First-principles data

DFT-r2SCAN predicts that Sr4Zr4O11 [P1] has a V/N of 15 Å³/atom. r2SCAN+rVV10 predicts that C13H17Cl2NO [P21, No. 4] has a V/N of 9 Å³/atom. revPBE0 gives Rb2TeCl2Br4 [I4/m, No. 87] a V/N of 38 Å³/atom. DFT-r2SCAN predicts that Ag8Sb5As3S16 [P1] has a V/N of 22 Å³/atom. DFT-PBEsol gives BaCu2AlS4 [I-42m, No. 121] a V/N of 20 Å³/atom. DFT-r2SCAN predicts that Na2CdGeO4 [Pc] has a V/N of 15 Å³/atom. DFT (LDA) predicts that Na2YBiO4 [P2/m, No. 10] has a V/N of 14 Å³/atom. rMS-RPBEl predicts that TiCrRu4Ir2 [Cmmm, No. 65] has a V/N of 14 Å³/atom. SevenNet-0+D3(BJ) (machine-learned potential) predicts that CdHgSe2 [Cm] has a V/N of 29 Å³/atom. r2SCAN+rVV10 gives Cu3(SeO3)2F2 [C2/m, No. 12] a V/N of 13 Å³/atom. BLYP gives Ag2In2GeSe6 [Cc, No. 9] a V/N of 30 Å³/atom. Measurements on it find a volume of 25.76 Å³/atom (diffraction). AM05 gives LuScTi2O7 [C2, No. 5] a V/N of 14 Å³/atom. DFT-r2SCAN predicts that NbNi2Zn [Pmmn, No. 59] has a V/N of 13 Å³/atom. vdW-DF-cx predicts that MgLaAgAu [R3m, No. 160] has a V/N of 23 Å³/atom. DFT-r2SCAN predicts that V12MnSn3 [Pmmm] has a V/N of 15 Å³/atom. N12 predicts that TiNiGe [P-62m, No. 189] (at 10 GPa) has a V/N of 13 Å³/atom. DFT (LDA) predicts that Hf2CTe [P63/mmc, No. 194] has a V/N of 17 Å³/atom. r2SCAN0 gives BeMgGeTe4 [I-4, No. 82] a V/N of 30 Å³/atom. PET-OMat-S (machine-learned potential) predicts that ScSb [P63/mmc] has a V/N of 26 Å³/atom. Measurements on ScSb (Fm-3m) find a volume of 25.05 Å³/atom (diffraction). r2SCAN+U predicts that Na2TlCeBr6 [R3, No. 146] has a V/N of 35 Å³/atom. DFT-r2SCAN gives Sc2Pt2Al3Si [Cm, No. 8] a V/N of 17 Å³/atom. DFT-HSE06 predicts that CdZn3Se2Te2 [Cm, No. 8] has a V/N of 28 Å³/atom. r2SCAN+U gives RbAcCoO4 [P21/m, No. 11] a V/N of 19 Å³/atom. DFT-r2SCAN gives Ti3Pd4Al [Pmma, No. 51] a V/N of 15 Å³/atom. r2SCAN+rVV10 gives Co3Mn4SiO13(OH)3 [P1, No. 1] a V/N of 8 Å³/atom. DFT-r2SCAN predicts that Al4B6O15 [R3] has a V/N of 10 Å³/atom. DFT-HSE06 gives NiTeO3 [Pnma] a V/N of 12 Å³/atom. DFT-r2SCAN gives YCu2P2 [P-3m1, No. 164] a V/N of 17 Å³/atom. PET-OMat-S (machine-learned potential) predicts that MnNi3 [P63/mmc, No. 194] has a V/N of 11 Å³/atom. Experimentally, MnNi3 (Pm-3m) has a volume of 11.60 Å³/atom (diffraction). DFT-r2SCAN predicts that Rb2MgSn [Cmcm, No. 63] has a V/N of 43 Å³/atom. DFT-r2SCAN predicts that Ca3Pt4Sn4 [I-43m, No. 217] has a V/N of 25 Å³/atom. r2SCAN+rVV10 predicts that Tl2CaThSe4 [P2/m] has a V/N of 30 Å³/atom.